First-principles data

Q: What does r2SCAN meta-GGA give for V2Rh3Pt3 [P-6m2, no. 187]?
A: The C11 is 422 GPa, the C12 is 190 GPa, the C13 is 179 GPa, the C33 is 434 GPa and the C44 is 90.2 GPa.

Task: estimate the r²SCAN+rVV10 result for CaCd7Al4As4S8 [R3m, no. 160].
Answer: E_coh 3.47 eV atom⁻¹

Q: What does r²SCAN with HSE06 band edges give for a S-on-Si antisite in GeSiS4 [I-4, no. 82]?
A: The FWHM at 300 K of the luminescence from electron capture by a centre of charge +1 is 0.43 eV.

Q: What does r2SCAN meta-GGA give for K2TeOF4 [Cmcm, no. 63]?
A: The calculated smallest valence-to-conduction band separation at the same k-point is 5.52 eV and the calculated energy gap including spin-orbit interaction is 5.41 eV.

Q: What does r2SCAN meta-GGA give for LaZnAl [C2/m]?
A: The C44 is 48.9 GPa, the C55 is 24.9 GPa, the C66 is 51.3 GPa, the C15 is 3.9 GPa, the C25 is -0.8 GPa and the C35 is 13.8 GPa.

Q: What does r²SCAN + SOC give for holes in BaGaSbO5 [C2/c, no. 15]?
A: The maximum power factor per unit relaxation time (PF/τ) at 300 K is 12 ×10¹⁰ W/(m K² s), the maximum power factor per unit relaxation time (PF/τ) at 600 K is 17 ×10¹⁰ W/(m K² s) and the maximum power factor per unit relaxation time (PF/τ) at 900 K is 18 ×10¹⁰ W/(m K² s).

Q: What does r²SCAN+U give for Mn2SnO4 [Imma] (remark: without LO-TO splitting)?
A: The maximum zone-center phonon frequency (no LO-TO splitting) is 619 cm^-1.

Task: estimate the r²SCAN+rVV10 result for Na4Ca2SnP4 [Cc, no. 9].
Answer: calculated smallest valence-to-conduction band separation at the same k-point 1.12 eV and calculated energy gap including spin-orbit interaction 1.12 eV

Q: What does r²SCAN with HSE06 band edges give for an Y monovacancy in Y3ScO6 [R-3, no. 148]?
A: The ZPL energy for electron capture by the -2 charge state is 4.15 eV, the reorganization energy for electron capture by the q = -2 defect is 1.18 eV, the mean energy of the phonons coupled to electron capture by a center of charge -2 is 54 meV, the lower-bound estimate of the Huang–Rhys parameter S for electron trapping in charge state -2 is 21.8, the classical electron capture barrier ΔE_b (initial charge -2) is 1.85 eV and the peak emission energy E_em for electron capture at charge -2 (if radiative) is 2.96 eV.

Task: estimate the r2SCAN meta-GGA result for Zr10MoBi5 [I422].
Answer: ρ × λ (worst axis) 49.7 ×10⁻¹⁶ Ω m²

Q: What does r2SCAN meta-GGA give for Y3Au2Zn4 [C2/m, no. 12]?
A: The unscreened Drude ħω_p is 4.62 eV, the smallest eigenvalue of the unscreened plasma frequency tensor is 4.03 eV, the lowest plasmon frequency is 12.81 eV, the LSPR quality factor −ε′/ε″ (λ = 633 nm) is 0.77, the solar absorptance of an opaque sample is 35 % and the light transmittance τ_v of a 10 nm layer is 41 %.

Q: What does HSE06 hybrid DFT give for the (210) surface plane of Mg3ZnTe4 [P-43m, no. 215] (Te-terminated, with 2 Mg beneath, from the bulk band edges)?
A: The surface IP is 6.31 eV.

Q: What does HSE06 hybrid DFT give for P on a lattice site complexed with Zn on a lattice site in elemental silicon-I?
A: The (0/-1) CTL above the VBM is 0.32 eV and the (0/-1) CTL below the CBM is 0.82 eV.

Q: What does r²SCAN+U give for InGaV2O6 [C2/m, no. 12]?
A: The atomic volume is 11.4 Å^3/atom.

Q: What does r2SCAN meta-GGA give for Au2InAl [P21/m]?
A: The plasma frequency is 6.87 eV, the square root of the mean-square Fermi velocity is 11.6 ×10⁵ m/s, the electrical resistivity times electron MFP is 12.6 ×10⁻¹⁶ Ω m², the lowest free-carrier plasma energy is 5.42 eV, the Drude plasma energy (maximum over directions) is 8.05 eV and the ρ_0λ along the best axis is 9.40 ×10⁻¹⁶ Ω m².

Q: What does r2SCAN meta-GGA give for BaPt2In [R-3m, no. 166]?
A: The shear modulus is 26.5 GPa, the elastic modulus is 69.9 GPa, the transverse contraction ratio is 0.32, the ρ_calc is 10.3 g/cm^3, the K is 61.3 GPa and the universal elastic anisotropy (A_U) is 0.93.

Q: What does HSE06 hybrid DFT give for In3GaF6 [Fm-3m, no. 225]?
A: The calculated band gap is 2.93 eV.

Task: estimate the r2SCAN meta-GGA result for EuCu2SiS4 [I-42m, no. 121].
Answer: E above hull 28 meV/atom, E_coh 4.33 eV atom⁻¹ and ρ_calc 4.67 g/cm^3

Task: estimate the r2SCAN meta-GGA result for Mg4IrPtSn2 [P-6m2, no. 187].
Answer: DOS(E_F) (with SOC) 0.16 per eV per atom

Q: What does r2SCAN meta-GGA give for Hf2IrCu [P4/mmm, no. 123]?
A: The interband ε_2 at 3 eV is 10 and the interband ε_2 at 5 eV is 14.

Task: estimate the HSE06 hybrid DFT result for BaMn2P2 [I4/mmm, no. 139].
Answer: G_iso 32.3 GPa, orientation-averaged Young's modulus 80.4 GPa, Poisson coefficient ν in the isotropic approximation 0.244, elastic stiffness coefficient c11 124 GPa, elastic stiffness coefficient c12 13.3 GPa and elastic stiffness coefficient c13 28.1 GPa

Q: What does r²SCAN+rVV10 give for Nb4WSe10 [R3m, no. 160]?
A: The bulk modulus B_0 is 46 GPa.

When CeSi (Pnma) is measured, the saturation moment per atom is 0.875 μB (orthorhombic FeB-type, single crystal).
Q: What does AM05 give for cerium monosilicide [Pnma, no. 62]?
A: The net magnetization is 0.24 μ_B/atom.

Task: estimate the DFT (PBEsol) result for MgCd7SSe7 [P3m1, no. 156].
Answer: bulk modulus B_0 52 GPa